Computed values

cubic perovskite caesium calcium fluoride (Pm-3m) by DFT (PBE) -> volume 19.2 A^3/atom
TeIBr (Pnma) by optB86b-vdW -> volume 35.0 A^3/atom
ordered Ga₀.₅Al₀.₅P (P-4m2), +1.2% isotropic strain within the (110) plane by GFN1-xTB (tight binding) -> volume 22.2 A^3/atom
bismuth sulfide iodide (P4/nmm) by r2SCAN+rVV10 -> volume 32.7 A^3/atom; vs experiment: BiSI (Pnma): volume 29.62 Å³/atom (diffraction)
NaCrS₂O₈ (C2/m) by r2SCAN+U -> volume 12.0 A^3/atom
Ta (Im-3m), at 1.5 GPa by DFT (r2SCAN) -> volume 17.9 A^3/atom; vs experiment: Ta (Im-3m) at ambient pressure: volume 18.01 Å³/atom (diffraction)
PbSi3C3Sn (P3m1), +0.8% biaxial strain in the (0001) plane by r2SCAN+rVV10 -> volume 15.3 A^3/atom
NSF₃ (Pnma) by r2SCAN+D4 -> volume 14.8 A^3/atom
RePTe (Pmn2₁) by r2SCAN+rVV10 -> volume 18.6 A^3/atom
Ti₂NdNaO₆ (Pmn2₁) by DFT (r2SCAN) -> volume 11.4 A^3/atom
Rb (Im-3m), +0.8% biaxial strain in the (001) plane by SevenNet-0 (machine-learned potential) (remark: doubtful: the cell may not be fully relaxed) -> volume 103.6 A^3/atom; vs experiment: unstrained Rb (Im-3m): volume 87.10 Å³/atom (5 K, diffraction)
cubic barium difluoride, at a pressure of 10 GPa by LAK -> volume 17.8 A^3/atom; vs experiment: BaF2 (Fm-3m) at ambient pressure: volume 19.86 Å³/atom (diffraction)
c-elemental silicon by DFT (PBEsol) -> volume 20.0 A^3/atom; vs experiment: volume 20.02 Å³/atom (298 K, diffraction)
SnInAuPdLa (P4/nmm) by DFT (PBE) -> volume 24.0 A^3/atom
copper chromium disulfide (R-3m) by DFT (r2SCAN) -> volume 18.4 A^3/atom; vs experiment: CuCrS2 (R3m): volume 16.20 Å³/atom (4 K, diffraction)
Bi2Po2Te (R-3m) by optB86b-vdW -> volume 39.0 A^3/atom